Simulation summary

Q: What does HSE06 give for Cs₅AuO₅C (Pmm2, no. 25)?
A: The calculated smallest valence-to-conduction band separation at the same k-point is 2.31 eV, the calculated electronic band gap Eg with SOC included is 2.19 eV and the calculated minimum direct band gap with spin-orbit coupling is 2.28 eV.

Q: What does HSE06 give for AgFrF₃ (I4/mcm, no. 140)?
A: The calculated smallest valence-to-conduction band separation at the same k-point is 2.12 eV and the calculated electronic band gap Eg with SOC included is 2.12 eV.

Q: What does HSE06 give for C12H9ClN2O (P-1)?
A: The calculated smallest valence-to-conduction band separation at the same k-point is 3.59 eV and the calculated electronic band gap Eg with SOC included is 3.55 eV.

Task: estimate the HSE06 result for FrCeZnTe3 (Cmcm).
Answer: calculated smallest valence-to-conduction band separation at the same k-point 2.29 eV

Task: estimate the HSE06 result for Ca3CrN4 (Pbca).
Answer: calculated smallest valence-to-conduction band separation at the same k-point 2.65 eV and calculated electronic band gap Eg with SOC included 2.65 eV

Q: What does r2SCAN+U give for Ga₅MnLa₃O₁₄ (P321, no. 150)?
A: The calculated smallest valence-to-conduction band separation at the same k-point is 2.99 eV.

Q: What does GW (G₀W₀@r2SCAN) give for Ag2ZnAlF7 (Imma)?
A: The calculated smallest valence-to-conduction band separation at the same k-point is 5.52 eV, the quasiparticle renormalization factor Z at the VBM is 0.81, the quasiparticle weight at the conduction band minimum is 0.86, the calculated electronic band gap Eg with SOC included is 5.40 eV and the calculated minimum direct band gap with spin-orbit coupling is 5.45 eV.

Task: estimate the r²SCAN result for NbO(PO4) (Pna21).
Answer: calculated smallest valence-to-conduction band separation at the same k-point 2.92 eV

Task: estimate the r²SCAN result for RhLiNaF₅ (C2/c, no. 15).
Answer: calculated smallest valence-to-conduction band separation at the same k-point 1.83 eV

Q: What does HSE06 give for AcCs₅O₄ (C2/m, no. 12)?
A: The calculated smallest valence-to-conduction band separation at the same k-point is 2.50 eV, the calculated electronic band gap Eg with SOC included is 2.00 eV and the calculated minimum direct band gap with spin-orbit coupling is 2.36 eV.

Task: estimate the HSE06 result for CuPbKCl₆ (C2, no. 5).
Answer: calculated smallest valence-to-conduction band separation at the same k-point 1.01 eV and calculated electronic band gap Eg with SOC included 0.87 eV

Q: What does HSE06 give for K2UTiN4 (P2/m)?
A: The calculated smallest valence-to-conduction band separation at the same k-point is 1.95 eV, the calculated electronic band gap Eg with SOC included is 1.66 eV and the calculated minimum direct band gap with spin-orbit coupling is 1.94 eV.

Task: estimate the HSEsol result for In2TeSe (P-6m2).
Answer: calculated smallest valence-to-conduction band separation at the same k-point 0.72 eV, calculated electronic band gap Eg with SOC included 0.59 eV, mass per unit volume 5.62 g/cm3 and energy above the convex hull of competing phases 20 meV/atom

Task: estimate the HSE06 result for MoInO₄F (C2/m, no. 12).
Answer: calculated smallest valence-to-conduction band separation at the same k-point 5.57 eV and calculated electronic band gap Eg with SOC included 5.47 eV

Task: estimate the HSE06 result for K₄RbI₄Br (I4/m, no. 87).
Answer: calculated smallest valence-to-conduction band separation at the same k-point 5.01 eV, calculated electronic band gap Eg with SOC included 4.69 eV and calculated minimum direct band gap with spin-orbit coupling 4.69 eV

Q: What does HSE06 give for RuCrLaO₆ (P1̄, no. 2)?
A: The calculated smallest valence-to-conduction band separation at the same k-point is 2.21 eV.

Task: estimate the HSE06 result for SrTlSbI₆ (P312, no. 149).
Answer: calculated smallest valence-to-conduction band separation at the same k-point 2.78 eV, calculated electronic band gap Eg with SOC included 1.94 eV and calculated minimum direct band gap with spin-orbit coupling 2.29 eV

Q: What does HSE06 give for NpAuFrTe₃ (Cmcm, no. 63)?
A: The calculated smallest valence-to-conduction band separation at the same k-point is 1.30 eV.

Q: What does HSE06 give for Sr2Pt3O8 (R-3m)?
A: The calculated smallest valence-to-conduction band separation at the same k-point is 2.60 eV, the calculated electronic band gap Eg with SOC included is 2.53 eV and the calculated minimum direct band gap with spin-orbit coupling is 2.69 eV.

Q: What does HSEsol give for YAgSnTe3 (Imm2)?
A: The calculated smallest valence-to-conduction band separation at the same k-point is 1.34 eV, the calculated electronic band gap Eg with SOC included is 0.82 eV, the mass per unit volume is 6.60 g/cm3 and the energy above the convex hull of competing phases is 65 meV/atom.

Q: What does HSE06 give for IrTlRb₂O₄ (I4̄m2, no. 119)?
A: The calculated smallest valence-to-conduction band separation at the same k-point is 1.75 eV.

Q: What does HSE06 give for Pt₃Cs₂Se₄ (Fmmm, no. 69)?
A: The calculated smallest valence-to-conduction band separation at the same k-point is 2.31 eV.

Task: estimate the r²SCAN result for Ra₂NO₆H₃ (P6̄2m, no. 189).
Answer: calculated smallest valence-to-conduction band separation at the same k-point 3.01 eV and calculated electronic band gap Eg with SOC included 2.86 eV

Task: estimate the HSE06 result for Nb₃TiSe₆ (P6₃22, no. 182).
Answer: calculated smallest valence-to-conduction band separation at the same k-point 0.54 eV

Task: estimate the HSE06 result for Mn₃Po₂Te (Pmmn, no. 59).
Answer: calculated smallest valence-to-conduction band separation at the same k-point 2.08 eV

Q: What does HSE06 give for Ca2BeN2 (I4/mmm)?
A: The calculated smallest valence-to-conduction band separation at the same k-point is 2.08 eV.

Q: What does HSE06 give for Sn₂AgYS₄ (P2/m, no. 10)?
A: The calculated smallest valence-to-conduction band separation at the same k-point is 1.34 eV, the calculated electronic band gap Eg with SOC included is 1.10 eV and the calculated minimum direct band gap with spin-orbit coupling is 1.31 eV.

When VCu2RbS4 (Ama2) is measured, the band gap is 1.45 eV (optical measurement).
Task: estimate the DD-RSH-CAM with spin-orbit coupling result for VCu₂RbS₄ (Ama2, no. 40) (geometry optimized with r2SCAN).
Answer: calculated smallest valence-to-conduction band separation at the same k-point 3.12 eV

Q: What does HSE06 give for SmNaS₂ (R3̄m, no. 166) (remark: 4f levels left out)?
A: The calculated smallest valence-to-conduction band separation at the same k-point is 3.85 eV.

Q: What does HSE06 give for OsLuH₅ (Cmcm, no. 63)?
A: The calculated smallest valence-to-conduction band separation at the same k-point is 2.67 eV, the calculated electronic band gap Eg with SOC included is 2.39 eV and the calculated minimum direct band gap with spin-orbit coupling is 2.53 eV.

Task: estimate the HSE06 result for CrMnCa₂N₄ (Pmmn, no. 59).
Answer: calculated smallest valence-to-conduction band separation at the same k-point 1.40 eV

Q: What does HSE06 give for TcK₂Br₂F₄ (C2/m, no. 12)?
A: The calculated smallest valence-to-conduction band separation at the same k-point is 3.79 eV.